DFT results

According to r2SCAN meta-GGA, yttrium pentaphosphide in P2_1/m, #11 has a highest polar LO phonon frequency of 484 cm^-1.
According to r2SCAN+U, MgCrVO4 in Imma, #74 has a Cr 3d PDOS per atom integrated over occupied states of 4.1, a centroid of the occupied Cr 3d PDOS (E_VBM = 0) of -3.05 eV, a V 3d PDOS per atom integrated over occupied states of 3.1, a centroid of the occupied V 3d PDOS (E_VBM = 0) of -2.45 eV, an O 2p PDOS per atom integrated over occupied states of 5.2 and a centroid of the occupied O 2p PDOS (E_VBM = 0) of -4.46 eV.
According to r2SCAN meta-GGA, Fe3Ga in Pm-3n, #223 has an elastic stiffness constant C11 of 329 GPa, an elastic stiffness constant C12 of 51.3 GPa and an elastic stiffness constant C44 of 22.1 GPa.
According to r2SCAN meta-GGA, Ca3Pd6Ga2 in Im-3m, #229 has a density of states at the Fermi energy of 0.39 per eV per atom.
At the r2SCAN meta-GGA level, Pd9Bi2Sb in P4/mmm, #123 shows an optical absorption per unit volume of a small spherical particle in water between 400 and 700 nm of 14 μm²/μm³ and an optical absorption per unit volume of a small spherical particle in water between 700 and 1350 nm of 4.2 μm²/μm³.
According to DFT (PBEsol), Ba3Hf2O7 in I4/mmm, #139 (+0.75% biaxial strain in the (100) plane) (remark: without LO-TO splitting) has a top zone-centre optical mode of 655 cm^-1.
At the DFT (PBEsol) level, CsCl-type TiAu (at 7.5 GPa) shows a volume per atom of 16.0 A^3/atom. In the lab, TiAu (Pm-3m) at ambient pressure shows a volume of 17.23 Å³/atom (diffraction).
At the r2SCAN with HSE06 band edges level, F on Se's site in Cu2InAlSe4 in I-42m (in the growth that favours it most) shows a ΔH_f (E_F = E_VBM + E_g/2) of 1.82 eV.
According to optB88-vdW, Hf3STe4Se in P1, #1 (remark: doubtful: it includes the strain energy of another functional's geometry) has an E_mix (ref. Hf3SSe5 and Hf3STe5, both R3) of 4.336 meV per atom.
According to DFT-LDA, Sn4Ge2Se3Te3 in P2/m, #10 (+1% biaxial strain in the (001) plane) has a calculated band gap E_g of 0.00 eV.
At the PET-MAD-S 1.6 (machine-learned potential) level, BaB2SiO6 in R-3, #148 shows a stiffness matrix element C44 of 32.72 GPa, a Voigt-Reuss-Hill Poisson ratio ν_VRH of 0.308, a longitudinal acoustic velocity (polycrystalline average) of 6.888 km/s, a polycrystalline shear wave velocity of 3.628 km/s and a Debye temperature derived from elastic moduli of 542.6 K.
At the r2SCAN+D3(BJ) level, an ultrathin sheet of Mg2Al2Se5 in P-3m1, #164 (2 layers) shows a calculated band gap E_g of 1.95 eV.
According to HSE06 hybrid DFT, BiAlSe2 in C2/c, #15 has a calculated band gap with SOC of 0.00 eV.
According to r2SCAN meta-GGA, NbFeIrZn in F-43m has a logarithmic volume derivative of the magnetic moment of 1.40 and an incompressibility K of 196 GPa.
According to r2SCAN + SOC, conduction electrons in CuAu-ordered InAlAs2 in P-4m2, #115 has a (PF/τ)_max (300 K) of 4.4 ×10¹⁰ W/(m K² s), a (PF/τ)_max (600 K) of 21 ×10¹⁰ W/(m K² s) and a (PF/τ)_max (900 K) of 51 ×10¹⁰ W/(m K² s).
According to r2SCAN+rVV10, Ba3Sr3As4P2 in P-62m has a magnitude of the Sr quadrupole coupling constant of 14.9 MHz, a highest-frequency Sr NQR line of 2.45 MHz, a principal EFG component V_zz at the As site of 33.6 ×10²¹ V/m², an EFG asymmetry parameter η at the As site of 0.00, a magnitude of the As quadrupole coupling constant of 253 MHz and a highest-frequency As NQR line of 126 MHz.
According to r2SCAN+rVV10 with HSE06 band edges, a film of CaPtF6 (01-12) on CaSnF6 (01-12) has a valence band discontinuity ΔE_v (positive if higher in CaPtF6) of 2.30 eV and a conduction band discontinuity ΔE_c (positive if higher in CaPtF6) of -1.02 eV.
At the r2SCAN meta-GGA level, Cr4GeS8(110) surface in F-43m, #216 (terminated by S (out of CrS2), with CrS (out of CrS2) and Cr2GeS4 beneath) shows a surface formation energy of 0.63 J m⁻².
At the r2SCAN with HSE06 band edges level, Ho on Cd's site in Cd4ZnS5 in R3m (site 3a at 0 0 0, in the growth that favours it most) shows a ΔH_f (E_F = E_VBM + E_g/2) of 0.24 eV.
At the r2SCAN meta-GGA level, F at an interstitial site in Fe5Co in Cmmm, #65 (remark: with a doubt in its output) shows a binding energy (BE) of one additional F atom of -0.22 eV.
According to r2SCAN meta-GGA, Zr5Ge2Bi2 in Cmce, #64 (remark: metallic, and in good metals electrons carry most of the heat) has a B/G ratio of 2.95, a v_l of 4.23 km/s, a v_t of 2.04 km/s, an average elastic wave velocity v_m of 2.30 km/s, a Θ_D of 244 K and a κ_min of 0.59 W m-1 K-1.
According to HISS, Hf6Fe5Ni(001) surface in Immm, #71 (13.2 Å film) has a calculated band gap E_g of 0.00 eV.
According to r2SCAN+rVV10, C3H8ClNO4 in P2_1/c, #14 has a mean atoms-in-molecules (AIM) charge on C of 0.04 e, a mean atoms-in-molecules (AIM) charge on H of 0.24 e, a mean atoms-in-molecules (AIM) charge on O of -1.05 e, a mean atoms-in-molecules (AIM) charge on N of -1.14 e and a mean atoms-in-molecules (AIM) charge on Cl of 3.30 e.
At the r2SCAN+rVV10 with HSE06 band edges level, P63mc GaN(10-10) on I4/mmm Ba2ZrS4(001) shows a valence band discontinuity ΔE_v (positive if higher in GaN) of 0.255 eV and a conduction band discontinuity ΔE_c (positive if higher in GaN) of 2.09 eV.